At the DFT-PBEsol level, Ba₂H₂S (space group P3̄m1) (at 8 gigapascals) shows a lowest zone-center optical phonon frequency (negative if imaginary) of 84.14 cm-1, a relative permittivity εr (electronic contribution, averaged over directions) of 4.968, a n∞ (orientational average) of 2.229 and a birefringence (ne − no) of 0.014.

According to DFT-PBEsol, Cl₆Rb₂Se (space group Fm3̄m) has a lowest zone-center optical phonon frequency (negative if imaginary) of 38.00 cm-1.

At the DFT-HSE06 level, Rb2Ga2SiGe (space group P-6m2) shows a lowest zone-center optical phonon frequency (negative if imaginary) of 42.36 cm-1.

At the DFT-PBEsol level, B₂GaP₃ (space group P3m1) (-0.8% biaxial strain parallel to (0001)) shows a lowest zone-center optical phonon frequency (negative if imaginary) of 102.7 cm-1.

At the DFT-PBEsol level, Al₄AsInSb₄ (space group R3m) shows a lowest zone-center optical phonon frequency (negative if imaginary) of 29.84 cm-1.

According to DFT-PBEsol, AlAsIn₃P₃ (space group Amm2) has a lowest zone-center optical phonon frequency (negative if imaginary) of 49.19 cm-1.

At the DFT-PBEsol level, MgO₆Ta₂ (space group P4₂/mnm) (-3% biaxial strain parallel to (001)) shows a lowest zone-center optical phonon frequency (negative if imaginary) of 29.06 cm-1, a relative permittivity εr (electronic contribution, averaged over directions) of 5.181, a n∞ (orientational average) of 2.276 and a birefringence (ne − no) of 0.121. When unstrained MgO6Ta2 (P42/mnm) is measured, the refractive index is 2.18 (along c, direct focusing in a polarizing microscope).

At the PET-OMAD-S (machine-learned potential) level, C₂NbTa (space group P6̄m2) (at 20 gigapascals) shows a lowest zone-center optical phonon frequency (negative if imaginary) of 170.2 cm-1.

At the DFT-r2SCAN level, SiS2 (space group Pna21) (+1.5% biaxial strain in the (001) plane) shows a lowest zone-center optical phonon frequency (negative if imaginary) of 91.67 cm-1.

According to DFT-r2SCAN, Mo₇Ti (space group P4/mmm) (-1% biaxial strain parallel to (001)) has a lowest zone-center optical phonon frequency (negative if imaginary) of 156.8 cm-1.

At the DFT-r2SCAN level, Al2AsSb (space group P-4m2) (-2.4% biaxial strain in the (001) plane) shows a lowest zone-center optical phonon frequency (negative if imaginary) of 82.71 cm-1, a direction-averaged lattice contribution to the thermal conductivity at 300 K of 53.98 W/mK, a lattice contribution to the thermal conductivity normal to the c axis at 300 K of 55.24 W/mK, a κL along the c axis at 300 K of 51.47 W/mK and an average lattice thermal conductivity of the isotopically pure crystal at 300 K of 55.25 W/mK.

At the DFT-PBEsol level, AgAlSnS4 (space group I-4) shows a lowest zone-center optical phonon frequency (negative if imaginary) of 58.06 cm-1, a relative permittivity εr (electronic contribution, averaged over directions) of 6.828, a n∞ (orientational average) of 2.613 and a birefringence (ne − no) of -0.040.

According to PBEsol+D3, AuK₂NaO (space group P4/mmm) has a lowest zone-center optical phonon frequency (negative if imaginary) of 46.19 cm-1.

At the DFT-r2SCAN level, α-PbO2 (space group Pbcn) shows a lowest zone-center optical phonon frequency (negative if imaginary) of 82.59 cm-1.

According to DFT (LDA), AlCuPt₂ (space group Fm3̄m) has a lowest zone-center optical phonon frequency (negative if imaginary) of 114.4 cm-1.

According to PET-OMAD-S (machine-learned potential), As₂Cd₂KRb (space group P3̄m1) has a lowest zone-center optical phonon frequency (negative if imaginary) of 38.86 cm-1.